MgPd₁₄Pt (space group P4/mmm) / DFT-r2SCAN / cell volume per atom: 15.0 Å³/atom
LaMgPt₂Ga (space group I4̄m2) / DFT-r2SCAN / cell volume per atom: 20.3 Å³/atom
Sc4In2AsTe (space group Cmmm) / SG4 / cell volume per atom: 23.4 Å³/atom
rhodium silicide (space group C2/m) / DFT-r2SCAN / cell volume per atom: 13.0 Å³/atom; vs measured: RhSi (P21/c): volume = 13.04 Å³/atom (diffraction)
Sc₂PtGa₃ (space group P3m1) / HISS / cell volume per atom: 17.9 Å³/atom
AsP₃Se₆ (space group Cm) / HSE06+D3 / cell volume per atom: 23.1 Å³/atom
Ba₂TlInSb₂ (space group Cm) / PET-OMat-S+D3(BJ) (machine-learned potential) / cell volume per atom: 37.7 Å³/atom
spinel manganese ferrite (space group Fd3̄m) / rVV10 / cell volume per atom: 10.8 Å³/atom; vs measured: volume = 10.96 Å³/atom (diffraction)